First-principles data

1. AgSeO₄ (C2/c): r2SCAN and HSE06 static k value 6.4
2. AlP (P42/mnm): DFT-LDA static k value 10.4; vs expt.: AlP (F-43m): static permittivity = 9.8 (compilation)
3. Ag2MgI4 (P-42m): DFT (PBEsol) static k value 6.3
4. SnAgNaMgS₄ (I4̄), +0.8% strain applied along the [001] axis: r2SCAN meta-GGA static k value 7.2
5. IrP₂O₇ (P1̄): r2SCAN and HSE06 static k value 6.8
6. HfSe₂ (R3̄m): r2SCAN and r2SCAN+rVV10 static k value 32.7; vs expt.: HfSe2 (CdI2 type, P-3m1): static permittivity = 38.2 (in the basal plane, 298 K, from oscillator fit to reflectance, infrared reflectance)
7. KMg(NH)(NH2) (Pnma): r2SCAN meta-GGA static k value 8.5
8. 2H-CuScO₂: DFT (PBEsol) static k value 13.6
9. InPO₄ (I4₁/amd): DFT (PBEsol) static k value 9.7
10. GaBiSbInO₆ (R3), at a pressure of 2 GPa: DFT (PBEsol) static k value 28.3
11. beta-PbF₂: r2SCAN meta-GGA static k value 28.7; vs expt.: static permittivity = 29 (fluorite, single crystal, 298 K)
12. Rb2PbCd2Se4 (C2/m), +2% uniaxial strain along [010]: DFT (PBEsol) static k value 22.1
13. InIrZrMg (F4̄3m), +3% strain applied along the [110] axis: r2SCAN meta-GGA static k value 37.1
14. Fe₄CaBaO₈ (P3̄1m): PBEsol+U static k value 18.9
15. MgCdSTe (Pmm2), -1.5% (100) biaxial strain: DFT (PBEsol) (remark: doubtful) static k value 9.2
16. Ca₂(C₂O₄)Cl₂·2H₂O (C2/m): r2SCAN meta-GGA static k value 6.3
17. FeCl2 (C2/m): r2SCAN+U+rVV10 and HSE06 static k value 6.2
18. Mg₅Te₄S (I4̄m2): r2SCAN and r2SCAN+rVV10 static k value 7.2
19. Ba6Y2Co4O15 (P2/c): r2SCAN+U and PBEsol+U static k value 21.8
20. MnBaPF (P4/nmm): r2SCAN and HSE06 static k value 12.2
21. CsK4H5 (C2/m): DFT (PBEsol) static k value 9.4
22. In₂O₃ (C2/m): r2SCAN meta-GGA static k value 21.3
23. LaCoIrO6 (P312): r2SCAN+U and HSE06 static k value 19.7
24. Li2SiO3 (Cmc21): DFT (PBEsol) static k value 6.3; vs expt.: static permittivity = 6.7 (1 kHz to 10 MHz)
25. InGaSTe2 (Cc), -0.5% biaxial strain in the (001) plane: DFT (PBEsol) (remark: doubtful) static k value 13.5
26. ZrCuNaS₃ (Cmcm): r2SCAN meta-GGA static k value 41.2
27. AuRb₂H₅ (I4mm), cell parameters taken from Cs₂AuH₅: r2SCAN meta-GGA static k value 7.4
28. Ba2YOsO6 (Fm-3m): r2SCAN and HSE06 static k value 22.1
29. alpha-cristobalite GeO2 (P41212), +2.25% uniaxial strain along [100], other dimensions held: DFT (PBEsol) static k value 5.7; vs expt.: unstrained GeO2 (phase not stated): static permittivity = 7.44 (in the basal plane, 298 K, infrared)
30. CuFe5O8 (F-43m): PBEsol+U static k value 18.7
31. V₇SbO₂₀ (P1): r2SCAN+rVV10 static k value 37.5
32. Cd₃BeSeTe₃ (Pmm2): r2SCAN meta-GGA static k value 12.5